Calculated properties

Task: estimate the r2SCAN+rVV10 result for AgMg3PdP3O12 [C2/c, no. 15].
Answer: average volume per atom 11.1 Å^3/atom

Task: estimate the r2SCAN meta-GGA result for Zn8Ir2Rh [Immm, no. 71].
Answer: ħω_p (intraband, unscreened) 4.63 eV, minimum unscreened ħω_p over polarizations 3.20 eV, position of the lowest plasmon resonance 15.54 eV, plasmonic figure of merit −ε′/ε″ at 633 nm 0.17, solar absorptivity of the opaque material 41 % and daylight transmittance of a 10 nm film 26 %

Task: estimate the PET-OMat-S (machine-learned potential) result for Sc8In2AlGa [Imm2] (+4.5% biaxial strain in the (100) plane).
Answer: strain energy per atom 27.99 meV atom⁻¹ and avg. in-plane stress (+ = tension) 3.988 GPa

Task: estimate the r2SCAN meta-GGA result for the Cd_Ga defect (site 2 of 2) in GaLiRb2F6 [R-3m, no. 166] (1 in 4).
Answer: lattice parameter along the a axis 5.846 angstrom, lattice parameter c 28.92 angstrom, average distance from the dopant site to its 6 nearest neighbors 2.115 angstrom and volume change per atom 2.126 %

Task: estimate the r2SCAN+U result for Co2PaO4 [Imma].
Answer: E_form -2.37 eV atom⁻¹

Q: What does r2SCAN meta-GGA give for the 193Ir Mössbauer resonance in PdIr3Sr2Si4 [P-4m2, no. 115]?
A: The site-averaged isomer shift δIS (rel. to Ir metal) is 0.98 mm/s.

Task: estimate the r2SCAN+rVV10 result for AgSb2 [P2_1/c, no. 14].
Answer: distance to the convex hull 90 meV atom⁻¹, cohesive energy 2.83 eV atom⁻¹, crystallographic density Dx 6.65 g/cm^3 and spin-orbit-corrected formation energy per atom 0.092 eV atom⁻¹

Q: What does r2SCAN with HSE06 band edges give for the Ti_Al defect in TiAl2MgO6 [R3, no. 146] (site 3a at 0 0 0.21)?
A: The zero-phonon line for hole capture in charge state 0 is 4.14 eV, the structural relaxation energy after a defect of charge 0 captures a hole is 0.66 eV, the mean phonon energy ħω for hole capture at q = 0 is 87 meV, the lower bound on the HR factor for hole capture at charge 0 is 7.7, the classical activation energy for non-radiative capture of a hole by the defect with charge 0 is 4.58 eV and the peak emission energy Eem for hole capture at charge 0 (if radiative) is 3.48 eV.

Q: What does r2SCAN meta-GGA give for C14 Fe2Mo?
A: The interband ε2 at 0.5 eV is 67, the interband ε2 at 0.75 eV is 54, the interband ε2 at 1 eV is 48, the interband ε2 at 1.25 eV is 40, the interband ε2 at 1.5 eV is 40 and the interband ε2 at 2 eV is 38.

Q: What does HSE06 hybrid DFT give for ZnCd3Se4 [P-43m, no. 215]?
A: The E_form is -0.78 eV atom⁻¹.

Task: estimate the r2SCAN+rVV10 result for the TaB2(0001)/Ta2O5(100) interface.
Answer: shortest nearest-neighbour distance across the interface 2.08 angstrom and potential step due to the interface dipole -0.01 eV

Task: estimate the HSE06 hybrid DFT result for Pt(110)/β-Ga2O3(100) interface with F on the O site (1.89×10¹⁴ per cm²) (remark: a lone dopant may differ; an idealized interface; the same calculation in r2SCAN failed its lab check on Si and Ge).
Answer: ΦBn 0.74 eV and Schottky barrier height for holes 3.45 eV

Task: estimate the GGA-PBEsol result for CdHgO2 [R-3m] (remark: without LO-TO splitting).
Answer: maximum zone-center phonon frequency (no LO-TO splitting) 634 1/cm

Q: What does GGA-PBEsol give for CoTi2S3 [P6_322, no. 182] (remark: not the ground state)?
A: The total magnetic moment per atom is 0.26 μ_B/atom.

Q: What does r2SCAN+rVV10 give for non-crystalline Te0.47Ga0.27Se0.21Ge0.05 (remark: a learned potential made the glass; this method failed its lab check; its conductivities tend to be low)?
A: The kAF (T = 100 K) is 0.129 W/mK, the kAF (T = 150 K) is 0.135 W/mK, the kAF (T = 200 K) is 0.138 W/mK, the kAF (T = 250 K) is 0.139 W/mK, the kAF (T = 400 K) is 0.140 W/mK and the kAF (T = 500 K) is 0.141 W/mK.

Q: What does r2SCAN meta-GGA give for In2Sr2Ba [P4/mbm, no. 127]?
A: The unscreened plasma frequency is 2.94 eV, the square root of the mean-square Fermi velocity is 4.67 ×10⁵ m/s, the bulk resistivity × electron mean free path is 30.1 ×10⁻¹⁶ Ω m², the smallest intraband plasma frequency is 2.16 eV, the maximum Drude plasma frequency is 4.07 eV and the electrical resistivity times electron mean free path (ρ·λ) for transport along the best axis is 18.5 ×10⁻¹⁶ Ω m².

Q: What does r2SCAN + SOC give for BiIrP [P2_1/c, no. 14] (remark: The undoped crystal's own electrons and holes change the coefficient by 10 μV/K or more up to 10¹⁸ per cm³ at 300 K, up to 10¹⁹ at 600 K and up to 10²⁰ at 900 K, and the second set's often at heavier doping and lower temperature too. Those values, of which some even have their sign reversed, hang on the gap, and on giving electrons and holes the same relaxation time. r2SCAN usually makes a gap too narrow. HSE06 gives these bands a gap of 0.44 eV)?
A: The thermopower of the undoped material at 300 K assuming DOS-proportional scattering is -76 μV/K, the thermopower of the undoped material at 600 K assuming DOS-proportional scattering is -99 μV/K and the thermopower of the undoped material at 900 K assuming DOS-proportional scattering is -91 μV/K.

Task: estimate the HSE06 + SOC result for mobile holes (h⁺) in TaInSr2O6 [Fm-3m, no. 225].
Answer: thermopower at 900 K for a doping level of 1e+18 cm⁻³ 865 μV/K, thermopower at 900 K for a doping level of 1e+19 cm⁻³ 666 μV/K, thermopower at 900 K for a doping level of 1e+20 cm⁻³ 468 μV/K and thermopower at 900 K for a doping level of 1e+21 cm⁻³ 271 μV/K

Task: estimate the CCSD(T) embedded in RPA+ result for Li migration by the interstitial mechanism in In2O3 (bixbyite, charge +1) (remark: this method missed its lab check).
Answer: 3D migration barrier 0.47 eV

Task: estimate the r2SCAN shifted to the HSE06 gap result for LaK3Sb2O6 [P-3m1, no. 164].
Answer: real part of the refractive index at 589 nm with the electric field perpendicular to c 1.93 and refractive index along the c axis at 589 nm 1.84

Q: What does r2SCAN meta-GGA give for a random alloy of MgTa0.5Bi1.5O6 [P42/mnm]?
A: The mean nearest-neighbour Ta–O distance is 2.00 angstrom and the mean nearest-neighbour Bi–O distance is 2.10 angstrom.

Task: estimate the r2SCAN meta-GGA result for CaBe2Ge2-type Ni2LaAs2.
Answer: Δa/a (%) per 1% ΔV/V 0.34 and axial strain εc (%) at a volume strain of 1% 0.32

Task: estimate the HSE06 hybrid DFT result for orthorhombic ZnGeN2.
Answer: calculated minimum direct band gap 3.287 eV
Experimentally, ZnGeN2 (Pna21) has a band gap of 3.2 eV (powder, diffuse reflectance at room temperature).

Task: estimate the r2SCAN meta-GGA result for Eu4CeS5 [I4/mmm, no. 139].
Answer: saturation magnetic polarisation Js 0.055 T and spin polarization of the density of states at the Fermi level 16 %

Task: estimate the r2SCAN meta-GGA result for Y2NiIr4P3 [P-4m2].
Answer: avg. Bader vol. (Y) 13.9 Å^3, avg. Bader vol. (Ni) 11.3 Å^3, avg. Bader vol. (Ir) 19.3 Å^3 and avg. Bader vol. (P) 14.2 Å^3

Q: What does r2SCAN meta-GGA give for AuNa2KO2 [Pnnm, no. 58]?
A: The modulus of rigidity (G) is 21.1 GPa, the modulus of elasticity is 53.1 GPa, the Poisson ratio (ν) is 0.26, the crystallographic density Dx is 4.86 g/cm^3, the bulk modulus (K) is 35.1 GPa and the AU is 1.5.

Q: What does r2SCAN meta-GGA give for Pd2YSrP2 [P-3m1, no. 164]?
A: The unscreened plasma frequency is 3.91 eV, the square root of the mean-square Fermi velocity is 7.65 ×10⁵ m/s, the bulk resistivity × electron mean free path is 25.1 ×10⁻¹⁶ Ω m², the smallest intraband plasma frequency is 0.51 eV, the maximum Drude plasma frequency is 4.77 eV and the electrical resistivity times electron mean free path (ρ·λ) for transport along the best axis is 16.8 ×10⁻¹⁶ Ω m².

Task: estimate the r2SCAN meta-GGA result for Zr5Ge3O [P6_3/mcm, no. 193].
Answer: DOS at EF 0.46 per eV per atom

Task: estimate the r2SCAN meta-GGA result for Ag2Pd3Y [Cmmm, no. 65].
Answer: average volume per atom 17.3 Å^3/atom

Q: What does r2SCAN meta-GGA give for Ga4PdRh3Sr2 [P-4m2, no. 115]?
A: The E_form is -0.74 eV atom⁻¹.

Q: What does HSE06 + SOC give for mobile electrons in SrGe2O5 [P-1, no. 2]?
A: The thermopower at 900 K for a doping level of 1e+18 cm⁻³ is -501 μV/K, the thermopower at 900 K for a doping level of 1e+19 cm⁻³ is -305 μV/K and the thermopower at 900 K for a doping level of 1e+20 cm⁻³ is -130 μV/K.

Task: estimate the r2SCAN+rVV10 with HSE06 band edges result for Ta on Ag's site in Ag3TaS4 [P-43m] (in the growth that favours it most) (remark: further charges may be stable).
Answer: defect formation energy at the valence band maximum (q = +1) 2.49 eV, defect formation energy at the valence band maximum (q = 0) 3.55 eV, defect formation energy at the valence band maximum (q = -1) 6.06 eV and defect formation energy at the valence band maximum (q = -2) 9.42 eV